DFT results

C24H26Br2Si2 (P-1) was studied in r²SCAN+rVV10, where its atomic volume equals 11 Å3/atom.
Experiment gives BaCdP4O12 (P21/c) a volume of 13.77 Å³/atom (diffraction). BaCdP4O12 (P21/c) was studied in DFT (r2SCAN), where its atomic volume equals 14 Å3/atom.
Within DFT (r2SCAN), Tl6Si2O7 (P-3) is found to have a modulus of rigidity (G) of 12.6 GPa, a modulus of elasticity of 31.4 GPa, a Poisson's ratio of 0.25, a D_calc of 7.12 g/cc, a bulk modulus (K) of 20.4 GPa and an AU of 0.18.
NaGa4 (I4/mmm) was studied in Meep, on r²SCAN, where its 193 nm extinction ratio as a wire-grid polarizer equals 5.0 dB and its wire-grid transmission for the passed polarisation at 193 nm equals 27 %.
LiNbGa2 (P4/mmm) was studied in DFT (r2SCAN), where its ρ(300 K) equals 10 μΩ cm.
CaWO4(001) [I41/a] deposited on TiO2(112) [I41/amd] was studied in r²SCAN+rVV10, where its work of separation equals 1.49 J/m^2, its minimum atom–atom distance between film and substrate equals 2.17 angstrom and its interface dipole equals -0.795 eV.
Within DFT (r2SCAN), Ca2Cu4GaSn3 intermetallic (P-4m2) is found to have a N_3d(EF) of Ca in states/(eV·Ca atom) of 0.33, a N_3d(EF) of Cu in states/(eV·Cu atom) of 0.12, a N_4s(EF) of Ga in states/(eV·Ga atom) of 0.092, a N_4p(EF) of Ga in states/(eV·Ga atom) of 0.41, a N_5s(EF) of Sn in states/(eV·Sn atom) of 0.042 and a N_5p(EF) of Sn in states/(eV·Sn atom) of 0.52.
Within r²SCAN+rVV10, strontium silver phosphide (Sr2AgP) (R-3m) is found to have an electron effective mass mn* (density of states) of 0.68 mₑ, an effective density of states for electrons at room temperature of 1.4e+19 cm⁻³, a CB1–CB2 separation of 1.14 eV, an effective mass of holes of 5.2 mₑ, a hole density-of-states effective mass of 15 mₑ and a hole effective density of states (Nv) at room temperature of 1.4e+21 cm⁻³.
In the lab, Sn3O4 (P21/c) shows a band gap of 2.46 eV (powder, nanostructure, UV-vis diffuse reflectance). Within r²SCAN+rVV10, a Ti_Sn center (6-fold site) in tritin tetroxide (P21/c) (1 in 12) is found to have a calculated maximum gap around the Fermi energy of 1.996 eV and a calculated highest occupied to lowest unoccupied eigenvalue gap of 1.996 eV.
A Gd_Cd center in cadmoselite (cadmium selenide) was studied in r²SCAN+rVV10 with HSE06 band edges (remark: further charges may be stable; 4f levels left out), where its transition level ε(+/0) measured from the VBM equals 1.57 eV and its transition level ε(+/0) measured down from the CBM equals 0.02 eV.
Within r²SCAN+rVV10, cesium mercury cadmium chloride (Cs2HgCdCl6) (Fm-3m) is found to have a principal component of the electric field gradient at the cesium site of 0.00 ×10²¹ V/m², a principal component of the electric field gradient at the chlorine site of 14.5 ×10²¹ V/m², a chlorine electric field gradient (EFG) asymmetry parameter of 0.00, an absolute value of the nuclear quadrupole coupling constant of chlorine of 28.6 MHz and a maximum chlorine nuclear quadrupole resonance (NQR) frequency of 14.3 MHz.
Ag4Al5 intermetallic (P-1) was studied in DFT (r2SCAN), where its modulus of rigidity (G) equals 31.5 GPa, its modulus of elasticity equals 85.4 GPa, its Poisson's ratio equals 0.36, its D_calc equals 6.38 g/cc, its bulk modulus (K) equals 99.0 GPa and its AU equals 0.59.
Within DFT (r2SCAN), La2Mg4RuAg intermetallic (Amm2) is found to have a 11 component of the elastic stiffness tensor in Voigt notation of 64.1 GPa, a 12 component of the elastic stiffness tensor in Voigt notation of 46.7 GPa, a 13 component of the elastic stiffness tensor in Voigt notation of 28.0 GPa, a 22 component of the elastic stiffness tensor in Voigt notation of 74.0 GPa, a 23 component of the elastic stiffness tensor in Voigt notation of 29.3 GPa and a 33 component of the elastic stiffness tensor in Voigt notation of 79.8 GPa.
Within DFT (r2SCAN), zinc scandium indium fluoride (ZnScInF6) (P312) is found to have a mean onsite force constant of the zinc atoms of 173 N/m, a mean onsite force constant of the scandium atoms of 315 N/m, a mean onsite force constant of the indium atoms of 23 N/m and a mean onsite force constant of the fluorine atoms of 97 N/m.
Within r²SCAN+U, manganese tin fluoride (MnSnF4) (P-1) is found to have a ΔEf of -2.7 eV per atom.
KLuSiS4 (P21) was studied in DFT (r2SCAN), where its shortest Si–S distance equals 2.10 angstrom, its shortest Lu–S distance equals 2.72 angstrom and its shortest K–S distance equals 3.19 angstrom.
C15 TaCo2 was studied in DFT (r2SCAN), where its bare Drude plasma energy equals 3.10 eV, its lowest plasmon energy ħω_pl equals 9.22 eV, its plasmonic quality factor −ε1/ε2 at 633 nm equals 0.09, its solar absorptivity of the opaque material equals 35 %, its visible light transmittance of a 10 nm film equals 17 % and its average imaginary part of the interband relative permittivity (800–2500 nm) equals 69.
Within DFT (r2SCAN), Ag2CdGeSe3Te (Cm) (+1.6% biaxial strain in the (010) plane, other dimensions held) is found to have an energy difference ΔE with respect to the unstrained lattice of 4.730 meV atom⁻¹ and a direction-averaged in-plane stress σip (positive for tension) of 1.648 GPa.
Sc6Rh2Pd intermetallic (Fmmm) was studied in DFT (r2SCAN), where its principal component of the electric field gradient at the rhodium site equals -2.49 ×10²¹ V/m², its rhodium electric field gradient (EFG) asymmetry parameter equals 0.18, its principal component of the electric field gradient at the palladium site equals 0.57 ×10²¹ V/m², its palladium electric field gradient (EFG) asymmetry parameter equals 0.91, its absolute value of the nuclear quadrupole coupling constant of palladium equals 9.14 MHz and its maximum palladium nuclear quadrupole resonance (NQR) frequency equals 2.45 MHz.
sodium cerium palladium selenide (NaCePdSe3) (P21/m) was studied in r²SCAN+rVV10, where its average Na Bader charge equals 0.87 e, its average Ce Bader charge equals 1.81 e, its average Pd Bader charge equals -0.01 e and its average Se Bader charge equals -0.89 e.
In the lab, GdS2 (phase not stated) shows a density of 5.98 g/cm³ (x-ray). gadolinium disulfide (P21/c) was studied in DFT (r2SCAN), where its ΔE_hull equals 5 meV atom⁻¹, its cohesive energy equals 5.29 eV per atom and its D_calc equals 5.91 g/cc.
barium strontium antimonide (Ba2SrSb2) (P-3m1) was studied in r²SCAN+rVV10, where its ΔE_hull equals 55 meV atom⁻¹, its cohesive energy equals 3.63 eV per atom, its D_calc equals 4.76 g/cc and its DFT+SOC formation energy equals -1.233 eV per atom.
Within DFT (r2SCAN), LaCuAl11 intermetallic (C2/m) is found to have a modulus of rigidity (G) of 36.4 GPa, a modulus of elasticity of 95.6 GPa, a Poisson's ratio of 0.32, a D_calc of 3.70 g/cc, a bulk modulus (K) of 85.5 GPa and an AU of 0.66.
Ba3NF3 (P21/m) was studied in r²SCAN shifted to the HSE06 gap, where its n at 589 nm along the indicatrix axis 33° from the crystallographic c axis equals 2.00, its principal refractive index at 589 nm (45° from a) equals 2.02 and its index of refraction along b at a wavelength of 589 nm equals 2.05.